Compound & Symmetry & System & Theory & Remark & Result \\
\hline
NiSnO$_{3}$ & No. 148 & - & Boltzmann equation in r²SCAN & - & share of the lattice thermal conductivity that is tunnelling between modes at 300 K by the Boltzmann equation in r2SCAN 1.80 %; mean width of the phonons, as a share of their frequency, at 300 K by the Boltzmann equation in r2SCAN 1.40 % \\
Ti3O & P312 & (10-10) surface, ending in Ti6O3 over Ti6O2 & r2SCAN & - & work function 3.11 eV \\
delafossite CuInO$_{2}$ & No. 166 & Va$_{\mathrm{O}}$, in the growth limit that most favours this defect & r²SCAN with HSE06 band edges & further charges may be stable & formation energy with Fermi level in mid gap 2.62 eV \\
Mo$_{5}$CrN$_{6}$ & No. 12 & - & HSE06 & - & volume 9.7 Å³/atom \\
La$_{2}$Rh$_{3}$ZnSn$_{4}$ & No. 115 & - & r2SCAN & - & width of hyperbolic range 0.00 eV; mean interband ε2 from 800 to 2500 nm 30 \\
AgNi$_{2}$S$_{4}$ & No. 227 & - & HSE06 & - & theoretical gap of one spin 1.59 eV \\
CaAlO(BO$_{3}$) & No. 37 & Mg$_{\mathrm{Al}}$ & r²SCAN with HSE06 band edges & further charges may be stable & transition level above valence band (0/-1) 2.38 eV; transition level below conduction band (0/-1) 4.21 eV \\
Zr$_{4}$Pt$_{7}$Zn$_{5}$ & No. 215 & - & HSE06 & - & theoretical band gap 0.00 eV \\
ordered CdSe$_{0.5}$S$_{0.5}$ & No. 65 & - & r²SCAN+D4 & - & static dielectric constant 8.8 \\
Ag$_{3}$BiSe$_{4}$ & No. 121 & - & MS2 & - & density of states within about 0.2 eV of the Fermi level 0.466 states/eV per atom \\
ordered Hf$_{0.25}$Zr$_{0.75}$C & No. 221 & - & r2SCAN & - & plasma frequency 2.91 eV; rms Fermi velocity 5.90 ×10⁵ m/s; resistivity times mean free path 36.7 ×10⁻¹⁶ Ω m² \\
ordered Cd$_{0.5}$Zn$_{0.5}$S & No. 33 & Ni$_{\mathrm{Zn}}$, in the growth limit that most favours this defect & r²SCAN with HSE06 band edges & - & formation energy with Fermi level in mid gap 0.45 eV \\
NaGdI$_{4}$ & No. 10 & - & an estimate of Ce³⁺'s light (PBEsol ΔSCF and a learned potential's force constants, scaled to measurement) & - & estimated energy of Ce³⁺'s 5d-4f emission 2.87 eV \\
ordered Ga$_{0.75}$Al$_{0.25}$N & No. 8 & Va$_{\mathrm{N}}$, Wyck. 2a, frac. coords. 0.44 0 0.77 & HSE06 & - & transition level above valence band (0/-1) 3.45 eV; transition level below conduction band (0/-1) 0.28 eV \\
Al$_{17}$O$_{21}$N$_{3}$ & No. 1 & Va$_{\mathrm{O}}$, Wyck. 1a, frac. coords. 0.84 0.58 0.82 & HSE06 & further charges may be stable & transition level above valence band (+2/+1) 2.24 eV; transition level below conduction band (+2/+1) 3.63 eV; transition level above valence band (+1/0) 2.67 eV; transition level below conduction band (+1/0) 3.20 eV \\
YNi$_{3}$Cu$_{2}$ & No. 191 & +1.5% biaxial strain in (0001), no Poisson relaxation & HSE06 & without LO-TO splitting & highest zone-center phonon 290 cm-1 \\